Calculated properties

CuSmS2 in P21/c, no. 14 by HSE06 (remark: 4f levels left out) → computed bandgap 2.10 eV
YAP (yttrium orthoaluminate) by DD-r²SCANH with spin-orbit coupling → computed bandgap 8.63 eV
HgBiF5 in P3m1, no. 156 by G0W0 with spin-orbit coupling → computed bandgap 3.72 eV
V3BrCl5 in Cm, no. 8 by HSE06 → computed bandgap 3.98 eV
MnCu2Te2 in P-4m2, no. 115 by r²SCAN+rVV10 → computed bandgap 0.84 eV
rock-salt quicklime by GW (G0W0 from PBE) → computed bandgap 5.94 eV; vs experimental value: band gap = 6.9 eV (direct, optical)
Cs5AuSn4 in P-4m2 by HSE06 → computed bandgap 0.67 eV
face-centered cubic antimony by SCAN → computed bandgap 0.00 eV; vs experimental value: Sb (amorphous): band gap = 0.1 eV
Pt6MgSrO8 in Pm-3, no. 200 by PBE → computed bandgap 0.00 eV
BiMg6Sb3 in Cm, no. 8 by PBE (remark: doubtful: the gap is so narrow that the bands may be crossed or inverted) → computed bandgap 0.04 eV; vs experimental value: Mg3Sb1.5Bi0.5 (alloy, trigonal La2O3-type, P-3m1): band gap = 0.28 eV (300 K, FTIR spectroscopy with Kramers-Kronig analysis)
NbOBrCl in C2, no. 5, start: r²SCAN by GW (G0W0 from r²SCAN) → computed bandgap 2.18 eV
silver mercury iodide in I-4, no. 82 by HSE06 → computed bandgap 2.23 eV; vs experimental value: Ag2HgI4 (I-4): band gap = 2.45 eV (nanostructure, diffuse reflectance)
PtIr in P4/mmm, no. 123 by PBEsol → computed bandgap 0.00 eV
PtAu in R-3m by PBE → computed bandgap 0.00 eV; vs experimental value: Au0.5Pt0.5 (alloy): band gap = 0 eV (metallic, no gap)
ZrHf2CN2 in P-3m1, no. 164 by PBEsol → computed bandgap 0.00 eV
cubic PbZrO3 in Pm-3m, at 4 GPa by LDA → computed bandgap 2.36 eV
LaHI2 in P63/mmc, no. 194 by DD-r²SCANH with spin-orbit coupling → computed bandgap 4.56 eV
NiRb2P2 in Cmcm, no. 63 by HSE06 → computed bandgap 1.91 eV
Zr8Fe3Sb in P422 by PBE → computed bandgap 0.00 eV
rhombohedral germanium telluride, -2% (0001) biaxial strain by GW (G0W0 from PBE) (remark: doubtful: the gap is so narrow that the bands may be crossed or inverted) → computed bandgap 0.12 eV; vs experimental value: unstrained GeTe (distorted rock salt, R3m): band gap = 0.6 eV
bismuth zinc titanate in I4mm, no. 107 by HSE06 → computed bandgap 2.73 eV
Cs3Sr2Cl7 in I4/mmm by DD-r²SCANH with spin-orbit coupling → computed bandgap 8.45 eV
Sr(OH)2·H2O in Pm, no. 6 by r²SCAN+rVV10 → computed bandgap 5.23 eV
TlCd2GaTe4 in Ama2 by HSE06 → computed bandgap 2.16 eV